Computed values

compound; space group; case; method; remark; mean atomic volume [Å³ per atom]; measured
Ti2Pd2LiAg; Amm2, no. 38; -; WC; -; 15.3; -
SrIrAl4; Pmma, no. 51; -; r2SCAN; -; 19.9; -
Cs2ZnGe3S8; P2_1/c, no. 14; -; r2SCAN+D4; it relaxed far from the starting structure; 27.7; volume 27.55 Å³/atom (293 K, diffraction)
CdGeP2 chalcopyrite; -; -; HSE06; -; 22.5; volume 22.15 Å³/atom (diffraction)
ZnGeP2; P-4m2; +3% biaxial strain in the (001) plane; PET-MAD-S 1.6 (machine-learned potential); -; 20.6; unstrained ZnGeP2 (I-42d): volume 20.05 Å³/atom (diffraction)
AlSeCl7; P1; -; r2SCAN+rVV10; -; 26.4; volume 28.02 Å³/atom (diffraction)
In2Al3P4Sb; R3m, no. 160; -; HSE06; -; 24.2; -
ordered Ge0.5Sn0.5S; C2/m, no. 12; -; HSEsol; -; 21.6; -